DFT results

Calculations on the hexagonal YCu5 (10-10)/cubic SrTiO3 (100) interface with r²SCAN+rVV10 yield a closest atomic contact across the interface of 2.01 Å and an interface dipole potential of -0.49 eV.

With r2SCAN, we obtain for hexagonal AlMgSc (P6_3/mmc, No. 194) an orbital-resolved DOS at E_F for Sc 3d (eV⁻¹ per Sc atom) of 0.52 and an orbital-resolved DOS at E_F for Al 3p (eV⁻¹ per Al atom) of 0.22.

Calculations on tetragonal Co6BaAs4 (I4/mmm, No. 139) with r2SCAN yield a real part of the dielectric function at 633 nm of -2.3 and an imaginary part of the relative permittivity at 633 nm of 14.

Calculations on tetragonal CdPd5Se (P4/mmm, No. 123) with r2SCAN yield a volumetric mass density of 10.46 g/cm³, an E_compound − E_competing phases of -30 meV/atom, a cohesive energy of the solid of 3.76 eV per atom and a density of states at the Fermi energy of 0.34 per eV per atom.

With r2SCAN, we obtain for face-centered cubic Au (-3% uniaxial strain along [001]) (remark: doubtful: the k-mesh, or the interpolation on it, may be too coarse) a volumetric mass density of 18.67 g/cm³ and an average strain perpendicular to the loading direction of 1.515 %. When unstrained Au (fcc, Fm-3m) is measured, the density is 19.32 g/cm³ (273 K).

Calculations on scheelite WCaO4 with HSE06+BSE yield an exciton binding energy (lowest direct state) of 1.419 eV, a lowest bright exciton energy of 4.164 eV and a BSE refractive index at 589 nm of 2.090. Measurements on it find a refractive index of 1.926 (scheelite, at 589 nm, mean of highest and lowest indices).

With r2SCAN, we obtain for K2ZrH6 (P-62m) a lowest ω_opt(Γ) (< 0 if imaginary) of 85.04 cm-1, a mean electronic dielectric constant ε_∞ of 3.599, a zero-frequency electronic refractive index (directional average) of 1.897 and a double refraction (n_e − n_o) of 0.210.

Calculations on orthorhombic GaRh5Sc2 (Pbam, No. 55) with r2SCAN yield an unscreened free-carrier plasma energy ħω_p of 3.13 eV, an unscreened plasma energy (minimum over polarisation directions) of 2.97 eV, a lowest plasmon energy ħω_pl of 11.20 eV, a solar energy absorption of an opaque layer of 41 %, a visible light transmission (VLT) through a 10 nm film of 22 % and an energy width ΔE of the hyperbolic window of 0.00 eV.

With MACE-MPA-0 (machine-learned potential), we obtain for tetragonal TaScSr2O6 (P4/mmm, No. 123) an elastic constant C44 of 86.05 GPa, a ν_H of 0.240, an isotropic aggregate V_P of 6.764 km s⁻¹, a polycrystalline shear wave velocity of 3.958 km s⁻¹ and a Debye temperature derived from elastic moduli of 546.7 K.

Calculations on AlCrAsO6 (P-31c) with r²SCAN+U yield an elastic constant C11 of 416 GPa, an elastic constant C12 of 151 GPa, an elastic constant C13 of 129 GPa, an elastic constant C33 of 337 GPa, an elastic constant C44 of 159 GPa and an elastic constant C15 of -3.3 GPa.

With r²SCAN+rVV10, we obtain for Na2Ga2TeSe3 (C2) a sodium electric field gradient (V_zz) of 0.98 ×10²¹ V/m², an EFG asymmetry parameter η at the Na site of 0.35, an unsigned quadrupole coupling constant (QCC) of Na of 2.47 MHz, a highest zero-field quadrupole resonance frequency of the Na nuclei of 1.26 MHz, a gallium electric field gradient (V_zz) of 3.44 ×10²¹ V/m² and an EFG asymmetry parameter η at the Ga site of 0.15.

With HSE06, we obtain for monoclinic MnSr2N2 (C2/m, No. 12) a computed band gap of 1.0 eV.

With r2SCAN, we obtain for orthorhombic Ag3PTe2S2 (Pmn2_1, No. 31) a volumetric mass density of 5.56 g/cm³, an E_compound − E_competing phases of 77 meV/atom and a cohesive energy of the solid of 2.89 eV per atom.

With MS2, we obtain for chalcostibite CuSbS2 (Pnma, No. 62) a heat of formation of -0.2 eV per atom. As measured, it has a formation enthalpy of -127 kJ/mol (at 298 K, by electromotive force measurements).

With GW (G₀W₀@r²SCAN), we obtain for TiRhBi (F-43m) a computed min. direct gap of 1.64 eV, a Z_VBM of 0.70, a CBM quasiparticle weight Z of 0.67, a computed E_g (with SOC) of 0.99 eV and a computed smallest direct gap including spin–orbit coupling (SOC) of 1.60 eV.

With r²SCAN with HSE06 band edges, we obtain for the H interstitial in monoclinic NbInO4 (remark: further charges may be stable) a ZPL energy for hole capture by the 0 charge state of 4.15 eV, a d_FC (hole capture, initial charge state 0) of 0.81 eV, an average phonon energy ⟨ħω⟩ for hole trapping at a defect of charge 0 of 80 meV, a lower bound on the electron–phonon coupling strength (Huang–Rhys S) for hole capture at defect charge 0 of 10.1, a classical barrier height E_b for nonradiative h⁺ capture at q = 0 of 3.45 eV and a peak emission energy E_em for hole capture at charge 0 (if radiative) of 3.34 eV.

Calculations on holes in Rb2(H3PO4)(SeO4) (Pc) with HSE06 with spin–orbit coupling (remark: The holes are so heavy that they may hop rather than move in bands, which the calculation assumes) yield a maximum PF/τ at 300 K of 4.9 ×10¹⁰ W/(m K² s), a maximum PF/τ at 600 K of 4.4 ×10¹⁰ W/(m K² s) and a maximum PF/τ at 900 K of 3.7 ×10¹⁰ W/(m K² s).

With HSE06, we obtain for hexagonal YRbTe2 (0001) (P6_3/mmc, No. 194) (terminated by half a layer of Rb over Te, from the bulk band edges) (remark: The ionisation energy lies outside the usual range, so it may be wrong) a surface IP of 2.0 eV.

Calculations on orthorhombic Sn6NiTm2 (Cmmm, No. 65) with r2SCAN yield a shortest Ni–Sn distance of 2.67 Å, a shortest Sn–Sn distance of 2.94 Å and a shortest Tm–Sn distance of 3.14 Å.

With r²SCAN+DMFT at 600 K with a fixed double counting, we obtain for monoclinic Mo6AgTe6 (C2/m, No. 12) a DMFT magnetic-ion character of the band-edge states (lesser of the two edge values, 0 if there is no gap or a broad band defines it) of 0.00 %.

With r2SCAN, we obtain for BaIn2 (Imma) an elastic constant C44 of 29.8 GPa, an elastic constant C55 of 31.5 GPa and an elastic constant C66 of 25.6 GPa.

With r²SCAN+D3(BJ), we obtain for rhombohedral Sc3AsSe3Te3 (R3m, No. 160) a volumetric mass density of 5.217 g/cm³, a ⟨d_NN⟩ of 2.748 Å, an a of 3.958 Å, a c-axis lattice parameter of 58.39 Å and a mean distance between the scandium site and the 6 closest atoms of 2.797 Å.

With r2SCAN, we obtain for orthorhombic Rh3Si (Pnma, No. 62) a lightness (L*) of 82, a CIE a* of 2, a b* (CIELAB color) of 1 and a chroma in the CIE L*a*b* colour space of 2.

Calculations on Sc4CoPt3 (Pmmm) with r²SCAN with spin–orbit coupling yield a magnetic anisotropy energy density of 0.22 MJ/m³ and a magnetocrystalline energy of 0.19 meV per magnetic atom.